Values from experiment

formula	unit cell volume (measured) [Å³]
PrGe2Rh2 (I4/mmm, 10 atoms per cell, diffraction)	179.5
Li2CeP2 (hexagonal, P-3m1, Z = 1, X-ray diffraction)	103.9
NiTe (P63/mmc, Z = 2, diffraction)	72.6
Na5Al3F14 (chiolite, P4/mnc, Z = 2)	511.5
H20PbC24 (P-421c, 90 atoms per cell, 293 K, diffraction)	959.7
Yb5Au4 (Pnma, Z = 4, diffraction)	918.1
GdNiAl4Ge2 (R-3m, hexagonal axes, 24 atoms per cell, polycrystal, Guinier powder X-ray diffraction)	449.8
Cd3H8C4S2N6O10 (P21/c, Z = 2, 296 K, diffraction)	761.8
USeO (P4/nmm, Z = 2, 100 K, diffraction)	105.7
BaLi2MnV2O8 (P-3, Z = 1, 293 K, diffraction)	176.9
EuSe (rock-salt, Fm-3m, 8 atoms per cell)	234.9
Ga2O3 (α (corundum type), R-3c, hexagonal axes, Z = 6, 297 K, X-ray diffraction)	288.3
KEuPSe4 (Pnma, 28 atoms per cell, 170 K, diffraction)	847.7
NiAl2O4 (Fd-3m, Z = 8, powder X-ray diffraction)	515.5
KZr2(AsO4)3 (NaZr2(PO4)3 type, R-3c, hexagonal axes, 108 atoms per cell, X-ray diffraction)	1722
Cr2Te3 (trigonal Cr2S3 type, P-31c, 20 atoms per cell, 300 K, neutron diffraction)	485.5
BaTiO3 (R3m, hexagonal axes, Z = 3, diffraction)	192.8
C4H4N9O4 (P-1, Z = 2, 85 K, diffraction)	432.8
BiMn2O5 (orthorhombic Pbam, phase P1 (magnetic ground state), Pbam, Z = 4, 10 K, synchrotron powder XRD)	369.5
MnCu2Al (β', D0_3, Fm-3m, 16 atoms per cell)	212.6
KCoO2 (P4/nmm, Z = 2, diffraction)	114.9
Yb2Ni12P7 (P-6, Z = 1, diffraction)	259.5
CaCl2 (Pbcn, Z = 4, cell quoted from ICSD 56769)	330.6
Ag3AuSe2 (I4132, 48 atoms per cell, diffraction)	989.5
CaZrO3 (Pnma, 20 atoms per cell, diffraction)	257.4
K2ZnCu3P3O12F (P21/m, 44 atoms per cell, 293 K, diffraction)	555.7
Mn5SiB2 (Cr5B3 type, I4/mcm, 32 atoms per cell)	328.6
NaMn7O12 (CaCu3Mn4O12 type, Im-3, 40 atoms per cell)	390.3
Na2Si3H2O8 (P21/c, 60 atoms per cell, diffraction)	739.4
Ba3Cr2O8 (rhombohedral R-3m, hexagonal axes, R-3m, hexagonal axes, Z = 3, 300 K, hexagonal setting, powder neutron diffraction)	610.6
NiTa3S6 (ordered 2s-NbS2 superstructure, P6322, 20 atoms per cell, X-ray powder diffraction)	340.4
HBr (Fmmm, 8 atoms per cell, diffraction)	190